Simulation summary

r2SCAN run on Sr₃Ag₂ [No. 148] finished: electron–phonon coupling constant λ = 0.22, share of the total EPC constant due to the three lowest-frequency phonon branches = 25 %, superconducting T_c = 0.00 K, superconducting Tc from anisotropic theory = 0.00 K, renormalized Sommerfeld coefficient γ_0(1 + λ_ep) = 8.6 mJ/(K² mol of formula units), D(E_F) including both spins = 0.60 per eV per atom
PBEsol + SOC run on LuAgSn [No. 189] finished: electron–phonon coupling constant λ = 0.12, share of the total EPC constant due to the three lowest-frequency phonon branches = 21 %, superconducting T_c = 0.00 K, superconducting Tc from anisotropic theory = 0.00 K, renormalized Sommerfeld coefficient γ_0(1 + λ_ep) = 1.2 mJ/(K² mol of formula units), D(E_F) including both spins = 0.15 per eV per atom
r2SCAN run on Y₂Au₂In [No. 127] finished: electron–phonon coupling constant λ = 0.59, share of the total EPC constant due to the three lowest-frequency phonon branches = 27 %, superconducting T_c = 1.2 K, superconducting Tc from anisotropic theory = 1.5 K, T_c^McMillan = 1.4 K, T_c^AD = 1.5 K
PBEsol + SOC run on Pt₂In₃ [No. 164] finished: electron–phonon coupling constant λ = 0.21, share of the total EPC constant due to the three lowest-frequency phonon branches = 35 %, superconducting T_c = 0.00 K, superconducting Tc from anisotropic theory = 0.00 K, renormalized Sommerfeld coefficient γ_0(1 + λ_ep) = 2.9 mJ/(K² mol of formula units), D(E_F) including both spins = 0.20 per eV per atom
PBEsol run on V₂O(PO₄) [No. 141] finished: spin-resolved e-ph coupling parameter λ (minority spin) = 0.65, transport e-ph coupling strength of minority-spin electrons = 0.90
r2SCAN run on Nb₇Ru [No. 139] finished: electron–phonon coupling constant λ = 0.50, share of the total EPC constant due to the three lowest-frequency phonon branches = 22 %, superconducting T_c = 1.3 K, superconducting Tc from anisotropic theory = 1.4 K, T_c^McMillan = 1.5 K, T_c^AD = 1.6 K
PBEsol + SOC run on W₃Mo [No. 139] finished: electron–phonon coupling constant λ = 0.29, share of the total EPC constant due to the three lowest-frequency phonon branches = 12 %, superconducting T_c = 0.00 K, superconducting Tc from anisotropic theory = 0.00 K, renormalized Sommerfeld coefficient γ_0(1 + λ_ep) = 5.3 mJ/(K² mol of formula units), D(E_F) including both spins = 0.44 per eV per atom
PBEsol + SOC run on YPtAs [No. 194] finished: electron–phonon coupling constant λ = 0.36, share of the total EPC constant due to the three lowest-frequency phonon branches = 43 %, superconducting T_c = 0.00 K, superconducting Tc from anisotropic theory = 0.11 K, renormalized Sommerfeld coefficient γ_0(1 + λ_ep) = 2.2 mJ/(K² mol of formula units), D(E_F) including both spins = 0.23 per eV per atom
r2SCAN run on Hf3C2N [Immm] finished: electron–phonon coupling constant λ = 0.36, share of the total EPC constant due to the three lowest-frequency phonon branches = 17 %, superconducting T_c = 0.23 K, superconducting Tc from anisotropic theory = 0.24 K, T_c^McMillan = 0.30 K, T_c^AD = 0.30 K
r2SCAN run on PtSbS [No. 198] finished: electron–phonon coupling constant λ = 0.61, share of the total EPC constant due to the three lowest-frequency phonon branches = 15 %, superconducting T_c = 2.6 K, superconducting Tc from anisotropic theory = 3.3 K, T_c^McMillan = 3.1 K, T_c^AD = 3.2 K; vs experimental value: superconducting temperature = 0.15 K (from the onset of zero resistance, on a polycrystal)
r2SCAN run on TiGeSb [No. 129] finished: electron–phonon coupling constant λ = 0.34, share of the total EPC constant due to the three lowest-frequency phonon branches = 24 %, superconducting T_c = 0.00 K, superconducting Tc from anisotropic theory = 0.00 K, renormalized Sommerfeld coefficient γ_0(1 + λ_ep) = 3.9 mJ/(K² mol of formula units), D(E_F) including both spins = 0.41 per eV per atom
PBEsol run on Fe2Co3 [I4/mmm] finished: spin-resolved e-ph coupling parameter λ (minority spin) = 0.53, transport e-ph coupling strength of minority-spin electrons = 0.58
PBEsol + SOC run on TaNbMn₂ [No. 123] finished: electron–phonon coupling constant λ = 0.14, share of the total EPC constant due to the three lowest-frequency phonon branches = 23 %, superconducting T_c = 0.00 K, superconducting Tc from anisotropic theory = 0.00 K, renormalized Sommerfeld coefficient γ_0(1 + λ_ep) = 3.1 mJ/(K² mol of formula units), D(E_F) including both spins = 0.29 per eV per atom
r2SCAN run on CsCl-type rhodium aluminide finished: electron–phonon coupling constant λ = 0.12, share of the total EPC constant due to the three lowest-frequency phonon branches = 79 %, superconducting T_c = 0.00 K, superconducting Tc from anisotropic theory = 0.00 K, renormalized Sommerfeld coefficient γ_0(1 + λ_ep) = 1.1 mJ/(K² mol of formula units), D(E_F) including both spins = 0.22 per eV per atom
PBEsol + SOC run on HfTi₂O [No. 65] finished: electron–phonon coupling constant λ = 0.24, share of the total EPC constant due to the three lowest-frequency phonon branches = 30 %, superconducting T_c = 0.00 K, superconducting Tc from anisotropic theory = 0.00 K, renormalized Sommerfeld coefficient γ_0(1 + λ_ep) = 5.5 mJ/(K² mol of formula units), D(E_F) including both spins = 0.47 per eV per atom
r2SCAN run on LaCoAl₄ [No. 51] finished: electron–phonon coupling constant λ = 0.19, share of the total EPC constant due to the three lowest-frequency phonon branches = 27 %, superconducting T_c = 0.00 K, superconducting Tc from anisotropic theory = 0.00 K, renormalized Sommerfeld coefficient γ_0(1 + λ_ep) = 3.0 mJ/(K² mol of formula units), D(E_F) including both spins = 0.18 per eV per atom
r2SCAN run on shandite-type Ni₃Sn₂S₂ finished: electron–phonon coupling constant λ = 0.38, share of the total EPC constant due to the three lowest-frequency phonon branches = 21 %, superconducting T_c = 0.17 K, superconducting Tc from anisotropic theory = 0.19 K, T_c^McMillan = 0.19 K, T_c^AD = 0.19 K
PBEsol + SOC run on Sc5Bi4Te [I4/m] finished: electron–phonon coupling constant λ = 0.19, share of the total EPC constant due to the three lowest-frequency phonon branches = 12 %, superconducting T_c = 0.00 K, superconducting Tc from anisotropic theory = 0.00 K, renormalized Sommerfeld coefficient γ_0(1 + λ_ep) = 9.5 mJ/(K² mol of formula units), D(E_F) including both spins = 0.34 per eV per atom
PBEsol run on Fe₆Ga₂B [No. 189] finished: spin-resolved e-ph coupling parameter λ (minority spin) = 1.13, transport e-ph coupling strength of minority-spin electrons = 1.07
PBEsol run on Co₂FeAl [No. 123] finished: spin-resolved e-ph coupling parameter λ (minority spin) = 0.057, transport e-ph coupling strength of minority-spin electrons = 0.053
PBEsol run on Co2B [I4/mcm] finished: spin-resolved e-ph coupling parameter λ (minority spin) = 1.02, transport e-ph coupling strength of minority-spin electrons = 0.96
r2SCAN run on kotulskite (PdTe) [P63/mmc] finished: electron–phonon coupling constant λ = 0.80, share of the total EPC constant due to the three lowest-frequency phonon branches = 47 %, superconducting T_c = 4.0 K, superconducting Tc from anisotropic theory = 4.2 K, T_c^McMillan = 4.2 K, T_c^AD = 4.4 K; vs experimental value: electron–phonon coupling constant = 0.7 (polycrystal, by McMillan's formula, McMillan formula from Tc and a Debye temperature of 200 K), superconducting temperature = 3.85 K (B8_1)
r2SCAN run on pyrite-type palladium diselenide finished: electron–phonon coupling constant λ = 0.84, share of the total EPC constant due to the three lowest-frequency phonon branches = 16 %, superconducting T_c = 5.7 K, superconducting Tc from anisotropic theory = 6.0 K, T_c^McMillan = 6.0 K, T_c^AD = 6.2 K
r2SCAN run on HfTi₃N₄ [No. 221] finished: electron–phonon coupling constant λ = 0.87, share of the total EPC constant due to the three lowest-frequency phonon branches = 25 %, superconducting T_c = 14 K, superconducting Tc from anisotropic theory = 14 K, T_c^McMillan = 15 K, T_c^AD = 15 K
r2SCAN run on Rh₂Si [No. 62] finished: electron–phonon coupling constant λ = 0.49, share of the total EPC constant due to the three lowest-frequency phonon branches = 18 %, superconducting T_c = 1.2 K, superconducting Tc from anisotropic theory = 1.4 K, T_c^McMillan = 1.3 K, T_c^AD = 1.3 K